Calculated properties

DFT-r2SCAN run on YCmV₂O₈ (No. 119) finished: theoretical E_g (direct) = 2.48 eV
DFT-HSE06 run on SnZnSbAs (No. 9) finished: theoretical E_g (direct) = 0.52 eV, theoretical E_gap with SO coupling = 0.37 eV
DFT-r2SCAN run on LaRhIrO6 (P-31c) finished: theoretical E_g (direct) = 0.52 eV, theoretical E_gap with SO coupling = 0.36 eV
G₀W₀@HSE06 run on HgSb₄S₈ (No. 15), lattice parameters and atomic positions from r2SCAN+rVV10 finished: theoretical E_g (direct) = 2.06 eV
DFT-HSE06 run on CrBiO₃ (No. 14) finished: theoretical E_g (direct) = 2.92 eV, theoretical E_gap with SO coupling = 2.66 eV; vs expt.: CrBiO3 (monoclinic distorted perovskite, C2/c): band gap 1.4 eV (powder, soft X-ray emission and absorption)
r2SCAN+U run on Ru2VO6 (P21) finished: theoretical E_g (direct) = 0.23 eV
DFT-HSE06 run on C₁₁H₉NO₂ (No. 2) finished: theoretical E_g (direct) = 2.58 eV, theoretical E_gap with SO coupling = 2.46 eV
DFT-HSE06 run on Al₃NaFr₂F₁₂ (No. 166) finished: theoretical E_g (direct) = 9.09 eV, theoretical E_gap with SO coupling = 8.93 eV, theoretical direct band gap with SOC = 8.93 eV
r2SCAN+U run on Li2FeF4 (P42/mnm) finished: theoretical E_g (direct) = 3.85 eV
HSE06+D3 run on Y₂S₃ (No. 62) finished: theoretical E_g (direct) = 1.27 eV, density ρ = 4.43 g/cm³, decomposition energy ΔE_d (compound minus competing phases) = -61 meV atom⁻¹; vs expt.: Y2S3 (monoclinic, P21/m): band gap 2.58 eV, density 3.87 g/cm³ (theoretical density)
HSE06+D3 run on Ag₂GeS₃ (No. 36) finished: theoretical E_g (direct) = 1.95 eV, density ρ = 4.94 g/cm³, decomposition energy ΔE_d (compound minus competing phases) = 8 meV atom⁻¹; vs expt.: smallest direct gap 2.13 eV (powder, UV-vis diffuse reflectance), density 4.82 g/cm³ (orthorhombic, experimental)
DFT-HSE06 run on CuNi2(PO4)2 (P21/c) finished: theoretical E_g (direct) = 3.95 eV
DFT-HSE06 run on Tl2CdZnF6 (P4/mmm) finished: theoretical E_g (direct) = 5.17 eV, theoretical E_gap with SO coupling = 4.94 eV, theoretical direct band gap with SOC = 5.02 eV
DFT-HSE06 run on NaErWMoO8 (I-4) (remark: 4f levels left out) finished: theoretical E_g (direct) = 4.75 eV, theoretical E_gap with SO coupling = 4.71 eV, theoretical direct band gap with SOC = 4.73 eV
DFT-HSE06 run on C22H30O6S2 (P-1) finished: theoretical E_g (direct) = 2.78 eV, theoretical E_gap with SO coupling = 2.71 eV
DFT-HSE06 run on PdTl₂I₄ (No. 123) finished: theoretical E_g (direct) = 1.46 eV, theoretical E_gap with SO coupling = 1.06 eV, theoretical direct band gap with SOC = 1.33 eV